CsAcS2O8 (space group P21/m); HSE; calculated smallest direct gap 7.62 eV; calculated band gap with SOC 7.56 eV; calculated direct band gap with SOC 7.62 eV
CsAgNpSe3 (space group Cmcm); HSE; calculated smallest direct gap 1.72 eV
SiO2 (space group C2/m); r²SCAN; calculated smallest direct gap 6.60 eV [measured: SiO2 (P42/mnm): optical gap 8.75 eV (single crystal, 290 K, optical absorption threshold)]
GaYTeO6 (space group P-31c); GW (G0W0 from r²SCAN); calculated smallest direct gap 6.17 eV; quasiparticle weight at the valence band maximum 0.78; Z(CBM) 0.83; calculated band gap with SOC 6.10 eV; calculated direct band gap with SOC 6.17 eV
Mg2BPN4 (space group Pmn21); HSE; calculated smallest direct gap 4.73 eV; volumetric mass density 3.27 g/cm^3; E_hull (compound itself excluded from the hull) 247 meV atom⁻¹
PtMgCl6 (space group C2/m); r²SCAN+rVV10; calculated smallest direct gap 1.50 eV; calculated band gap with SOC 1.49 eV
SrGa2O3Cl2 (space group P-3); r²SCANh; calculated smallest direct gap 4.21 eV; calculated band gap with SOC 3.92 eV; volumetric mass density 4.35 g/cm^3; E_hull (compound itself excluded from the hull) 47 meV atom⁻¹
Ge3As2Te6 (space group R-3m); HSE; calculated smallest direct gap 0.54 eV